Calculations on tetragonal ordered Hf0.5Zr0.5N (space group P4/mmm) with r²SCAN yield a convex hull distance ΔE_hull of 64 meV/atom, a cohesion energy of 7.31 eV atom⁻¹, a density of states at the Fermi energy of 0.31 per eV per atom, a band-structure Sommerfeld coefficient γ_band of 1.48 mJ/(mol K²), a density of 10.46 g/cm³ and a formation energy with SOC of -1.903 eV atom⁻¹.
Calculations on ZrNi2As (space group P63/mmc) with r²SCAN yield a convex hull distance ΔE_hull of 72 meV/atom, a cohesion energy of 5.13 eV atom⁻¹, a density of states at the Fermi energy of 0.73 per eV per atom, a band-structure Sommerfeld coefficient γ_band of 6.84 mJ/(mol K²) and a density of 8.28 g/cm³.
Calculations on orthorhombic BiTi2Sb (space group Pbcm) with r²SCAN yield a convex hull distance ΔE_hull of 18 meV/atom, a cohesion energy of 3.95 eV atom⁻¹, a density of states at the Fermi energy of 0.66 per eV per atom, a band-structure Sommerfeld coefficient γ_band of 6.24 mJ/(mol K²), a density of 7.71 g/cm³ and a formation energy with SOC of -0.380 eV atom⁻¹.
Calculations on monoclinic Rh4Ge3P (space group Pm) with r²SCAN yield a convex hull distance ΔE_hull of 15 meV/atom, a cohesion energy of 5.23 eV atom⁻¹, a density of states at the Fermi energy of 0.25 per eV per atom, a band-structure Sommerfeld coefficient γ_band of 4.64 mJ/(mol K²) and a density of 9.27 g/cm³.
With r²SCAN, we obtain for ZnPd2PtO6 (space group Cmmm) a convex hull distance ΔE_hull of 37 meV/atom, a cohesion energy of 4.02 eV atom⁻¹, a density of states at the Fermi energy of 0.07 per eV per atom, a band-structure Sommerfeld coefficient γ_band of 1.6 mJ/(mol K²), a density of 8.54 g/cm³ and a formation energy with SOC of -0.783 eV atom⁻¹.
Calculations on hexagonal CuPd2 (space group P63/mmc) with r²SCAN yield a convex hull distance ΔE_hull of 67 meV/atom, a cohesion energy of 4.05 eV atom⁻¹, a density of states at the Fermi energy of 1.15 per eV per atom, a band-structure Sommerfeld coefficient γ_band of 8.10 mJ/(mol K²) and a density of 10.93 g/cm³.
Calculations on La8Au2C (space group C2/m) with r²SCAN yield a convex hull distance ΔE_hull of 42 meV/atom, a cohesion energy of 4.54 eV atom⁻¹, a density of states at the Fermi energy of 0.89 per eV per atom, a band-structure Sommerfeld coefficient γ_band of 23.0 mJ/(mol K²), a density of 7.10 g/cm³ and a formation energy with SOC of -0.375 eV atom⁻¹.
Calculations on HfZr4Ge4 (space group P41212) with r²SCAN yield a convex hull distance ΔE_hull of 1 meV/atom, a cohesion energy of 5.86 eV atom⁻¹, a density of states at the Fermi energy of 0.60 per eV per atom, a band-structure Sommerfeld coefficient γ_band of 12.60 mJ/(mol K²), a density of 8.03 g/cm³ and a formation energy with SOC of -0.899 eV atom⁻¹.
Calculations on hexagonal Ti6BBi2 (space group P-62m) with r²SCAN yield a convex hull distance ΔE_hull of 0.0 meV/atom, a cohesion energy of 4.69 eV atom⁻¹, a density of states at the Fermi energy of 0.34 per eV per atom, a band-structure Sommerfeld coefficient γ_band of 7.11 mJ/(mol K²), a density of 7.55 g/cm³ and a formation energy with SOC of -0.349 eV atom⁻¹.
With r²SCAN, we obtain for orthorhombic Zn6AgCo (space group Pmm2) a convex hull distance ΔE_hull of 58 meV/atom, a cohesion energy of 2.06 eV atom⁻¹, a density of states at the Fermi energy of 0.33 per eV per atom, a band-structure Sommerfeld coefficient γ_band of 6.16 mJ/(mol K²) and a density of 8.40 g/cm³.
With r²SCAN, we obtain for LaIn7 (space group Fm-3m) a convex hull distance ΔE_hull of 61 meV/atom, a cohesion energy of 2.84 eV atom⁻¹, a density of states at the Fermi energy of 0.52 per eV per atom, a band-structure Sommerfeld coefficient γ_band of 9.76 mJ/(mol K²) and a density of 7.21 g/cm³.
With r²SCAN, we obtain for Ti8NiAg3 (space group P4/mmm) a convex hull distance ΔE_hull of 0.0 meV/atom, a cohesion energy of 4.33 eV atom⁻¹, a density of states at the Fermi energy of 0.55 per eV per atom, a band-structure Sommerfeld coefficient γ_band of 15.6 mJ/(mol K²) and a density of 6.44 g/cm³.
With r²SCAN, we obtain for tetragonal ZnNi4Mg2Ge3 (space group P-4m2) a convex hull distance ΔE_hull of 105 meV/atom, a cohesion energy of 3.74 eV atom⁻¹, a density of states at the Fermi energy of 0.53 per eV per atom, a band-structure Sommerfeld coefficient γ_band of 12.5 mJ/(mol K²) and a density of 6.45 g/cm³.
Calculations on cubic GaZnPdSc (space group F-43m) with r²SCAN yield a convex hull distance ΔE_hull of 93 meV/atom, a cohesion energy of 3.73 eV atom⁻¹, a density of states at the Fermi energy of 0.36 per eV per atom, a band-structure Sommerfeld coefficient γ_band of 3.44 mJ/(mol K²) and a density of 7.48 g/cm³.
Calculations on monoclinic IrMnCa2O6 (space group P21/c) with r2SCAN+U yield a convex hull distance ΔE_hull of 29 meV/atom, a density of states at the Fermi energy of 0.07 per eV per atom, a band-structure Sommerfeld coefficient γ_band of 1.6 mJ/(mol K²), a density of 6.21 g/cm³ and a formation energy with SOC of -2.258 eV atom⁻¹.
When PtNi (P4/mmm) is measured, the formation enthalpy is -19 kJ/mol (298 K, calorimetry). When Pt0.5Ni0.5 (alloy, disordered fcc, Fm-3m) is measured, the Sommerfeld coefficient is 12.81 mJ/(mol K²) (polycrystal, disordered, low-temperature specific heat). With r²SCAN, we obtain for monoclinic PtNi (space group C2/m) a convex hull distance ΔE_hull of 35 meV/atom, a cohesion energy of 5.26 eV atom⁻¹, a density of states at the Fermi energy of 0.97 per eV per atom, a band-structure Sommerfeld coefficient γ_band of 4.58 mJ/(mol K²), a density of 16.04 g/cm³ and a formation energy with SOC of -0.089 eV atom⁻¹.